Compound	Symmetry	Case	experimental value	Theory	Remark	Result
BaSeF	Cmce	-	-	r²SCAN+rVV10	-	ρ$_{calc}$ 5.18 g/cm3; signed distance to the hull of all other phases (positive above) 26 meV atom⁻¹; E$_{coh}$ 4.86 eV/atom
Al$_{2}$PAs	P$\bar{4}$m2	under biaxial strain of +4.5% in the (001) plane	-	GFN1-xTB (tight binding)	-	energy relative to the unstrained structure 22.01 meV atom⁻¹; average in-plane normal stress (+ tensile, − compressive) 3.401 GPa
TaLuS2	P-6m2	-	-	DFT-PBE	without LO-TO splitting	highest optical phonon frequency at Γ 397 1/cm
stishovite (SiO2)	P42/mnm	(110) surface, 5.9 Å film	bulk SiO2 (P42/mnm): optical gap = 8.75 eV (single crystal, 290 K, optical absorption threshold)	HSE06@PBE	-	calculated band gap 6.16 eV
PdSeBr2	P-1	-	-	r²SCAN+rVV10	-	calculated band gap 1.08 eV
3R-MoS$_{2}$	R3m	-	-	rev-vdW-DF2	-	calculated band gap 0.73 eV
PbF$_{2}$	Fm$\bar{3}$m	-	density = 7.79 g/cm³ (fluorite, single crystal, 300 K, X-ray density); PbF2 (phase not stated): cohesive energy = 3.51 eV per atom (heats of formation)	r²SCAN+rVV10	-	ρ$_{calc}$ 7.96 g/cm3; signed distance to the hull of all other phases (positive above) 13 meV atom⁻¹; E$_{coh}$ 4.20 eV/atom
Sb$_{2}$Ge$_{3}$O$_{9}$	P6$_{3}$/m	2D form, 2-layer	-	HSE06@PBE	-	calculated smallest valence-to-conduction band gap at the same k-point 5.111 eV
MgRh$_{4}$Al$_{3}$	P4/mmm	-	-	DFT (r2SCAN)	-	intrinsic resistivity at 300 K 2.9 μΩ-cm
Co$_{4}$F$_{11}$	P1	-	-	DFT (r2SCAN)	-	ρ$_{calc}$ 3.63 g/cm3; signed distance to the hull of all other phases (positive above) 49 meV atom⁻¹; E$_{coh}$ 4.03 eV/atom; total density of states (TDOS) at E$_{F}$ 0.89 per eV per atom
wurtzite AlN	-	under 15 GPa pressure	AlN (hexagonal, P63mc) at ambient pressure: bulk modulus = 207.9 GPa	DFT-PBEsol	-	compression modulus 258 GPa
NbSiAs	P4/nmm	-	-	r²SCAN, with faces that PET-OMat relaxed and DFT didn't	-	formation energy of a 5 nm nanoparticle (slabs relaxed with an MLIP only) -0.468 eV/atom
BaHgGeSe$_{4}$	Ama2	-	-	r²SCAN+rVV10	-	shear modulus G 15 GPa; tensile modulus 39 GPa
B11 TiCu	-	under 6 GPa pressure	TiCu (P4/nmm) at ambient pressure: volume = 14.22 Å³/atom (diffraction)	DFT-PBE	-	atomic volume 13.9 A^3/atom
Ti$_{3}$N	P$\bar{3}$1m	-	-	DFT (r2SCAN)	-	net magnetic moment μ 0.00 μB per atom
SrAl$_{2}$Si$_{2}$	I4/mmm	-	-	DFT (r2SCAN)	-	net magnetic moment μ 0.00 μB per atom